Computed values

[r2SCAN meta-GGA] AlSbO3 in R-3: optical dielectric constant = 3.66
[rSCAN] GeSi2 in P3m1, (11-20) surface, 5.9 Å film, hydrogen-capped: calculated direct band gap = 1.741 eV
[PBEsol+DMFT at 600 K, paramagnetic] CrBr2 in C2/m, double counting: following, kelvin: 600: Eg (DMFT, paramagnetic) = 1.4 eV, largest long-lived local moment along one axis in paramagnetic DMFT = 4.0 μ_B, max. local √⟨m_z²⟩ (DMFT) = 4.05 μ_B
[r2SCAN meta-GGA] Ra2ScAsO6 in Fm-3m: net magnetization = 0.00 μ_B/atom
[PET-OMAD-S+D3(BJ) (machine-learned potential)] 2H-SnS2 in P-3m1, sheet, 2 layers: cleavage energy = 0.52 J/m^2
[DFT-LDA] ZnSiN2 (zinc silicon nitride) in P3m1, at 4.5 GPa: harmonic mean of the directional hole effective masses = 0.722 m_0
[r2SCAN meta-GGA] SrCO3 (strontium carbonate) in P63mc: highest zone-centre vibrational wavenumber excluding the longitudinal-optical (LO) shift = 1472 cm-1, wavenumber of the most intense Raman band in the 120–400 cm⁻¹ region = 151 cm-1, Raman scattering efficiency of the strongest peak in the 120–400 cm⁻¹ range = 98.4 10⁻⁹ per cm and steradian, differential Raman cross-section per unit volume summed over all non-LO lines between 120 and 400 cm⁻¹ = 142.9 10⁻⁹ per cm and steradian, fraction of the full spectrum's integrated Raman intensity due to the strongest line from 120 to 400 cm⁻¹ = 50 %; vs measured: SrCO3 (Pnma): highest zone-centre phonon = 1546 cm⁻¹ (298 K, Raman spectroscopy)
[DFT (PBE)] RhIrAl2 in P4/mmm: E_f = -1.00 eV atom⁻¹
[r2SCAN meta-GGA] MgZnF4 in P21/c, temperature: 300: highest principal lattice thermal conductivity (LTC) at 300 K from an r2SCAN phonon BTE calculation = 9.46 W m-1 K-1, isotopically pure average lattice thermal conductivity at 300 K (r2SCAN, BTE) = 8.06 W m-1 K-1, r2SCAN average phonon linewidth-to-frequency ratio at 300 K = 2.2 %, four-phonon contribution to the total scattering rate of heat-carrying phonons at 300 K (BTE, r2SCAN) = 8 %, phonon mean free path at 50% cumulative lattice thermal conductivity at 300 K (BTE, r2SCAN) = 18.7 nm
[r2SCAN meta-GGA] Yb7LuPd8 in Pm-3m: mean atomic volume = 20.6 Å^3/atom
[DFT (PBE)] LiBa2YPb2 in P-4m2: net magnetization = 0.00 μ_B/atom
[r2SCAN meta-GGA] LiAuTe2O8 in C2/m, no spin: E_f = -0.89 eV atom⁻¹